Computed values

| compound | space group | case | theory | remark | result | measured |
|---|---|---|---|---|---|---|
| MgScAlO4 | Imma | - | HSE | - | optical dielectric constant 3.22; minimum optical phonon frequency at q = 0 162 cm^-1; ω_max(Γ) with LO–TO splitting 785 cm^-1 | - |
| orthorhombic Ga₃AlP₂Sb₂ | Cmm2 | - | SevenNet-0 (machine-learned potential) | - | Θ_D (elastic) 244.5 K | - |
| Pd(100)/Th₃N₄(0001) stack | - | - | r2SCAN+rVV10 | - | shortest film–substrate distance 2.02 angstrom; interface dipole Δ 1.03 eV | - |
| tetragonal BiGaO₃ | P4mm | - | r2SCAN shifted to the HSE06 gap+SOC | - | refractive index perpendicular to the c axis at 589 nm 2.50; real part of the refractive index for E ∥ c at 589 nm 2.26 | - |
| hexagonal Sc₃Ir₂In₃ | P-62m | - | r²SCAN | - | formation enthalpy -0.75 eV atom⁻¹ | - |
| tetragonal Ru₂GaGe | P4/mmm | - | r²SCAN | - | Ru 4d partial density of states at the Fermi level per eV per Ru atom 0.75; Ga 4s partial density of states at the Fermi level per eV per Ga atom 0.042; Ga 4p partial density of states at the Fermi level per eV per Ga atom 0.093; Ge 4s partial density of states at the Fermi level per eV per Ge atom 0.038; Ge 4p partial density of states at the Fermi level per eV per Ge atom 0.10 | - |
| orthorhombic calcium pyrotantalate (Ca₂Ta₂O₇) | Cmc2₁ | - | r²SCAN | - | hull distance 20 meV/atom; cohesive energy per atom 6.94 eV atom⁻¹; crystal density 6.38 g/cm^3; energy of formation including the spin-orbit interaction -3.305 eV atom⁻¹ | - |
| orthorhombic chromium trioxide (CrO₃) | Ama2 | Cl_O, 4b site (0.25, 0.28, 0.13), in equilibrium with the compound's decomposition products | r2SCAN+rVV10 with HSE06 band edges | - | formation energy with the Fermi level at midgap 1.79 eV | - |
| orthorhombic Ag₂GeS₃ | Cmc2₁ | - | r²SCAN | signs depend on the cell's orientation | piezo constant e15 -0.20 C/m²; piezo constant e24 -0.17 C/m²; piezo constant e31 -0.21 C/m²; piezo constant e32 -0.20 C/m²; piezo constant e33 0.08 C/m² | - |
| monoclinic Rh₄IrCu | C2/m | - | r²SCAN | - | Rh 4d partial density of states at the Fermi level per eV per Rh atom 1.62; Ir 5d partial density of states at the Fermi level per eV per Ir atom 0.98; Cu 3d partial density of states at the Fermi level per eV per Cu atom 0.46 | - |
| monoclinic CaYAuTe₃ | C2/m | - | r2SCAN+rVV10 | - | DOS at E_F with SOC 0.04 per eV per atom | - |
| monoclinic NiCu₂Al₂ | C2/c | - | r²SCAN | - | magnitude of the Cu quadrupole coupling constant 11.8 MHz; highest Cu NQR frequency 6.29 MHz; EFG V_zz (Al) 0.92 ×10²¹ V/m²; EFG asymmetry parameter η at the Al site 0.69; magnitude of the Al quadrupole coupling constant 3.25 MHz; highest Al NQR frequency 0.905 MHz | - |
| tetragonal La₄Si₂O₇Se₃ | I4₁/amd | P_Si | HSE | - | (+1/−1) CTL above the VBM 2.64 eV; (+1/−1) CTL below the CBM 0.69 eV | - |
| WRu8 | I4/mmm | - | PET-OMat-S (machine-learned potential) | - | mean atomic volume 14.1 Å³/atom | - |
| C-type chromium metaphosphate | Cc | - | HSE | - | size of the largest magnetic moment inside any chromium atomic sphere 2.46 μ_B | - |
| tetragonal Mg₄Pd₅Bi | P4/mmm | - | r²SCAN | - | DOS at E_F with SOC 0.36 per eV per atom | - |
| YAgCuSi2 | I-4m2 | - | HSE | without LO-TO splitting | highest optical phonon frequency at Γ 478 cm^-1 | - |
| orthorhombic BaZn₂Si₂O₇ | Cmcm | Ni_Zn, at the allowed chemical potentials that minimize its formation energy | r2SCAN with HSE06 band edges | - | formation energy with the Fermi level at midgap 0.56 eV | - |
| orthorhombic Hg₂GeO₄ | Fddd | - | r²SCAN | - | mean atomic volume 14.8 Å³/atom | volume 14.35 Å³/atom (diffraction) |
| triclinic C₁₄H₁₁DyN₂O₁₁ | P-1 | - | r2SCAN+rVV10 | - | mean atomic volume 9.6 Å³/atom | - |
| AgTaO3 | C2/m | - | r2SCAN-L | - | conduction-band effective mass 0.53 m_e | - |
| orthorhombic MgSn₂ | Fddd | - | r²SCAN | - | imaginary part of the interband dielectric function at 3 eV 9.5; imaginary part of the interband dielectric function at 5 eV 1.8 | - |
| monoclinic Al₃GaO₄ | C2 | +1% (001) biaxial strain | HSE | - | calculated min. direct gap 3.756 eV; median ħω of optical transitions 8.370 eV; E(ε) − E(0) 2.319 meV/atom; mean biaxial stress (tension positive) 3.047 GPa | - |
| orthorhombic TbMgNi | Cmcm | neutral V_Mg, in the magnesium-rich limit | r²SCAN | - | formation enthalpy 1.28 eV | - |
| orthorhombic La₂NiAu | Pmc2₁ | - | r²SCAN | - | reflectivity (450 nm) 53 %; reflectivity (550 nm) 56 %; reflectivity (633 nm) 61 %; reflectivity (650 nm) 61 % | - |
| tetragonal Cu₂IrGa | P4/mmm | - | r²SCAN | - | L* 78; colour parameter a* 3; CIE b* 7; colour coordinate C* (CIELAB) 8 | - |
| monoclinic Lu₁₅ScO₂₄ | C2 | evaluated at temperature T = 300 K | r²SCAN | - | frequency below which phonons contribute 50% of κ_L in 100 nm grains 63 cm^-1; frequency below which phonons contribute 90% of κ_L in 100 nm grains 131 cm^-1 | - |
| MgCoSi | P4/nmm | - | r²SCAN | - | mean atomic volume 14.4 Å³/atom | - |
| tetragonal LuIrSi₃ | I4mm | - | PET-OMat-S (machine-learned potential) | - | C44 51.51 GPa; VRH Poisson's ratio 0.347; aggregate compressional wave velocity V_P 4.640 km/s; polycrystalline shear wave velocity 2.243 km/s; Θ_D (elastic) 292.8 K | - |
| orthorhombic Y₇Pd₂Pt₂ | Imm2 | - | r²SCAN | - | largest spin magnetic moment in an atom-centered sphere 0.15 μ_B | - |
| Ca4RhSn8 | Pmm2 | - | r²SCAN | - | spectral width of the indefinite-permittivity range 0.00 eV; mean interband ε″ (800–2500 nm) 55 | - |
| orthorhombic YbOs₂Al₁₀ | Cmcm | - | r²SCAN | - | density of electronic states at ε_F 0.44 per eV per atom | - |